- PaTc2 in I41/amd: PET-OMat, quasi-harmonic to first order (on a structure that the potential relaxed and DFT didn't) mean linear thermal expansion at 300 K by a learned potential 4.4 10⁻⁶/K, mean linear thermal expansion from 300 to 1000 K by a learned potential 4.5 10⁻⁶/K, mean Grüneisen parameter at 300 K by a learned potential 1.15, thermal expansion along a at 300 K by a learned potential 3.1 10⁻⁶/K, thermal expansion along b at 300 K by a learned potential 3.1 10⁻⁶/K, thermal expansion along c at 300 K by a learned potential 6.9 10⁻⁶/K
- CsCl-type MgAg, +4.5% biaxial strain in the (001) plane, other dimensions held: DFT-LDA lowest optical phonon at the zone centre (negative if imaginary) 187.7 cm⁻¹
- TlScSe2 in No. 164: r²SCAN+rVV10 volume 26.0 Å³ per atom
- Cs2CuAuBr6 in No. 139: HSE06 hybrid DFT calculated band gap 0.88 eV
- potassium hydride (KH) in No. 225: rSCAN calculated band gap 3.81 eV
- ordered GaP0.8As0.2(100) in No. 44, 7.9 Å film: DFT (PBE) surface electron affinity 4.02 eV
- magnesium nickel hydride (Mg2NiH4) in No. 121: HSE06 hybrid DFT calculated band gap 0.62 eV; vs measured: Mg2NiH4 (low-temperature monoclinic, C2/c): band gap = 1.68 eV (powder, resistivity and reflection)
- ordered SnS0.25Se0.375Te0.375 in No. 25: SevenNet-l3i5 (machine-learned potential) lowest optical phonon at the zone centre (negative if imaginary) -84.97 cm⁻¹
- Rb2TlAlF6 in No. 216: r2SCAN meta-GGA electronic permittivity by r2SCAN 2.30
- SrNi3O6 in No. 12: r²SCAN+U magnetic moment 0.00 μB per atom
- zinc-blende aluminum arsenide in No. 216: PET-OMAD-S (machine-learned potential) (remark: without LO-TO splitting) highest zone-center phonon 350 cm⁻¹; vs measured: highest zone-centre phonon = 363 cm⁻¹ (zinc blende, Raman)
- Na2FeBr4 in Cmmm: r²SCAN+U density 3.53 g/cm³, energy above competing phases 12 meV/atom
- LuAg2 in No. 180: r2SCAN meta-GGA magnetic moment 0.00 μB per atom
- Ta2HfC3 in No. 139: r2SCAN meta-GGA (remark: without LO-TO splitting) highest zone-center phonon 650 cm⁻¹
- BeWN2 in R3m: r²SCANh formation energy -0.91 eV per atom
- mercury indium selenide (HgIn2Se4) in No. 82: r2SCAN meta-GGA density 6.02 g/cm³, energy above competing phases -28 meV/atom, cohesive energy 2.79 eV/atom; vs measured: density = 6.3 g/cm³ (defect chalcopyrite)
- BaUWO7 in No. 63: r²SCAN+rVV10, harmonic lowest optical phonon at Γ (negative if imaginary) by r2SCAN 51 cm⁻¹, highest phonon at Γ without the LO shift by r2SCAN 1003 cm⁻¹, lowest phonon among the waves that double the cell (negative if imaginary) by r2SCAN 8 cm⁻¹, most imaginary phonon (negative, or 0 if there is none) by r2SCAN 0 cm⁻¹, top of the phonon spectrum by r2SCAN 1025 cm⁻¹, mean phonon frequency by r2SCAN 335 cm⁻¹
- Cs2I in No. 62: DFT (PBE) density 2.66 g/cm³, energy above competing phases 60 meV/atom, cohesive energy 1.90 eV/atom, states at Fermi level 0.54 per eV per atom
- vacancy-ordered double perovskite cesium hexachlorostannate(IV): DFT-LDA (remark: doubtful: it includes the strain energy of another functional's geometry) formation energy -1.74 eV per atom
- Sr2HfSnO6 in No. 123, on the lattice of Sr2TiSnO6: DFT (PBE) calculated smallest direct gap 3.904 eV
- BN in F-43m, +2% biaxial strain in the (110) plane: mBJ hole mass (harmonic mean over directions) 0.572 m_e
- AgAuBr2 in No. 12: vdW-DF-cx volume 27.9 Å³ per atom
- CdO in Fm-3m, +1.6% uniaxial strain along [111]: r2SCAN meta-GGA volume 13.1 Å³ per atom; vs measured: unstrained CdO (Fm-3m): volume = 12.94 Å³/atom (diffraction)
- NaCaSb in No. 62, temperature: 300: Boltzmann equation in PET-MAD (on a structure that the potential relaxed and DFT didn't) free path beyond which half of the heat is carried at 300 K by the Boltzmann equation in a learned potential 15.6 nm
- cubic caesium cadmium chloride, at 1 GPa: DFT (PBEsol) (remark: without LO-TO splitting) highest zone-center phonon 253 cm⁻¹
- Gd2NiCu in No. 38: r2SCAN meta-GGA largest atomic moment 7.17 μB, magnetisation 2.07 T, size of the spin polarisation at Fermi level 14 %, lead of parallel spins over the best other order 0.0 meV per magnetic atom
- Ba2CePtO6 in No. 225: r2SCAN meta-GGA volume 15.0 Å³ per atom; vs measured: volume = 14.86 Å³/atom (diffraction)
- Sc2TcAu in No. 123: phonons alone in r²SCAN, at 300 K mean free path of electrons at 300 K in r2SCAN 13.6 nm
- silver indium telluride chalcopyrite: PET-OMAD-S (machine-learned potential) elastic constant C44 22.17 GPa, Poisson's ratio (Hill average) 0.323, longitudinal speed of sound in a polycrystal 3.207 km/s, transverse speed of sound in a polycrystal 1.639 km/s, elastic Debye temperature 170.1 K; vs measured: longitudinal speed of sound = 3.159 km/s (diamond-like, ceramic, ultrasonic resonance interference), transverse speed of sound = 1.516 km/s (diamond-like, ceramic, ultrasonic resonance interference), Debye temperature = 155.9 K (extrapolated to 0 K)
- hcp iron(0001) in No. 194, 3.8 Å film: SevenNet-l3i5 (machine-learned potential) surface energy 1.41 J/m²; vs measured: Fe (bcc, Im-3m): mean surface energy = 2.1 J/m²
- TaPt in No. 63: DFT (PBE) formation energy -0.56 eV per atom
- ferroelectric sodium nitrite, -1% biaxial strain in the (010) plane: DFT (PBEsol) calculated band gap 2.38 eV; vs measured: unstrained NaNO2 (Imm2): optical gap = 3.22 eV (77 K, optical absorption onset)